{"compound": "B2 AlRh", "space_group": "Pm3̄m", "system": "dilute Zn impurity", "method": "DFT (r2SCAN)", "remark": "it replaces Al", "ΔH_soln (at solute saturation) [eV]": -0.13, "ΔV [Å³ per solute atom]": -0.3}
{"compound": "PuNaSiS₄", "space_group": "P1̄", "method": "r²SCAN shifted to the HSE06 gap", "n(589 nm) at 27° from c": 2.10, "index of refraction at 24° to the b-axis for a wavelength of 589 nm": 2.20, "RI at 589 nm (vibration direction 6° from a)": 2.24}
{"compound": "MnCu₃Se₂S₂", "space_group": "Cmm2", "method": "DFT (r2SCAN)", "Pugh's ratio B/G": 1.87, "longitudinal wave speed c_L [km/s]": 3.85, "transverse wave speed c_T [km/s]": 2.15, "average elastic wave velocity v_m [km/s]": 2.40, "Debye temperature (Θ_D) [K]": 259, "κ_L,min [W/(m·K)]": 0.60}
{"compound": "Ba2Ni2Pt", "space_group": "P-3m1", "method": "DFT-PBEsol", "elastic stiffness constant C33 [GPa]": 31.75, "elastic stiffness constant C44 [GPa]": 1.33, "highest Γ-point phonon frequency of the simulation cell [cm^-1]": 205.7, "mixing enthalpy with respect to P3̄m1 Ba₂Ni₃ and P3̄m1 Ba₂Pt₃ [meV atom⁻¹]": -75.50, "Poisson's ratio (Hill)": 0.350}
{"compound": "ilmenite TiNiO₃", "system": "at 4 gigapascals", "method": "hybrid DFT (HSE06)", "hole effective mass (harmonic mean over directions) [m_0]": 1.342, "largest on-site spin moment [μB]": 1.713, "measured": "TiNiO3 (R-3) at ambient pressure: ordered moment 2.25 μB (powder, for Ni, neutron diffraction)"}
{"compound": "Pt₈Rh₄Li₆Ge₃Si₃", "space_group": "C2/m", "system": "(100) surface plane", "method": "RPBE", "DFT (RPBE) adsorption energy for H* [eV]": -0.43, "ΔE_OH* (RPBE) [eV]": 0.08, "RPBE adsorption energy difference ΔE_H − ΔE_OH [eV]": -0.51}
{"compound": "CoSb₃", "space_group": "Im3̄", "method": "revPBE", "G_iso [GPa]": 55.9, "Young's modulus (isotropic average) [GPa]": 136, "isotropic transverse contraction ratio": 0.217, "elastic stiffness constant C11 [GPa]": 173, "elastic stiffness constant C12 [GPa]": 33.6, "elastic stiffness constant C13 [GPa]": 33.6, "measured": "shear modulus 57 GPa (skutterudite, 298 K, 95% dense), Young's modulus 136 GPa (skutterudite, 298 K, 99% dense), Poisson's ratio 0.23 (skutterudite, 298 K, 99% dense)"}
{"compound": "Ta₃N₅", "space_group": "Cmcm", "system": "shear strain of +6.75% between the [001] and [010] directions", "method": "DFT (r2SCAN)", "remark": "doubtful", "hole effective mass (harmonic mean over directions) [m_0]": 0.601}